Laboratory data

- C9SBrNF5 (P21/c, Z = 4, 110 K, diffraction): cell volume V (measured) 958.5 Å³, or 14.10 Å³ per atom
- TbAl9Fe4Si6 (P42/nmc, Z = 4, 298 K, diffraction): cell volume V (measured) 1153 Å³, or 14.41 Å³ per atom
- BaNbO3 (perovskite, Pm-3m, 5 atoms per cell, first of two samples, powder diffraction): cell volume V (measured) 68.18 Å³, or 13.64 Å³ per atom
- Sn (I4/mmm, 2 atoms per cell, diffraction): cell volume V (measured) 59.02 Å³, or 29.51 Å³ per atom
- NbCuO3F (P-1, Z = 2, diffraction): cell volume V (measured) 149.3 Å³, or 12.44 Å³ per atom
- SrCl2 (Fm-3m, Z = 4, diffraction): cell volume V (measured) 343 Å³, or 28.58 Å³ per atom
- CaAgF4 (KBrF4 type, I4/mcm, 24 atoms per cell): cell volume V (measured) 327.7 Å³, or 13.65 Å³ per atom
- GaP3H12C2N2O11 (Cc, Z = 4, 293 K, diffraction): cell volume V (measured) 1148 Å³, or 9.26 Å³ per atom
- NaEuH6C2SO10 (P-1, Z = 2, 100 K, diffraction): cell volume V (measured) 447.1 Å³, or 10.64 Å³ per atom
- TiCoSb (half-Heusler, MgAgAs type, F-43m, Z = 4, ceramic, 300 K, X-ray powder diffraction with Ge standard): cell volume V (measured) 203.5 Å³, or 16.96 Å³ per atom
- Lu (P63/mmc, 2 atoms per cell, diffraction): cell volume V (measured) 58.99 Å³, or 29.50 Å³ per atom
- Li3B3H16N2 (P21, 48 atoms per cell, 298 K, diffraction): cell volume V (measured) 417.8 Å³, or 8.70 Å³ per atom
- Ti4Ni2O (E9_3, Fd-3m, 112 atoms per cell): cell volume V (measured) 1443 Å³, or 12.88 Å³ per atom
- Al18Cr2Mg3 (E phase, cubic, Fd-3m, Z = 8): cell volume V (measured) 3080 Å³, or 16.74 Å³ per atom
- Y4NiMg (F-43m, 96 atoms per cell, X-ray diffraction): cell volume V (measured) 2558 Å³, or 26.64 Å³ per atom
- BaCo2(AsO4)2 (trigonal honeycomb, R-3, hexagonal axes, Z = 3, hexagonal setting, powder XRD): cell volume V (measured) 509.4 Å³, or 13.06 Å³ per atom
- TmNiAl (ZrNiAl type, P-62m, 9 atoms per cell): cell volume V (measured) 158.5 Å³, or 17.61 Å³ per atom
- ZrC (Fm-3m, Z = 4): cell volume V (measured) 103.4 Å³, or 12.93 Å³ per atom
- Ce3Al (α, hexagonal, P63/mmc, Z = 2): cell volume V (measured) 234 Å³, or 29.25 Å³ per atom
- Ni2TiSn (L2_1, Fm-3m, 16 atoms per cell): cell volume V (measured) 225.9 Å³, or 14.12 Å³ per atom
- CePd2Ge2 (ThCr2Si2-type tetragonal, I4/mmm, Z = 2, powder XRD): cell volume V (measured) 189.1 Å³, or 18.91 Å³ per atom
- CeB4H2ClO8 (Cc, Z = 4, 295 K, diffraction): cell volume V (measured) 689.8 Å³, or 10.78 Å³ per atom
- B (α-rhombohedral, R-3m, 36 atoms per cell, hexagonal axes): cell volume V (measured) 262.2 Å³, or 7.28 Å³ per atom
- Cr2CuH4O9 (P21/c, Z = 4, diffraction): cell volume V (measured) 723.9 Å³, or 11.31 Å³ per atom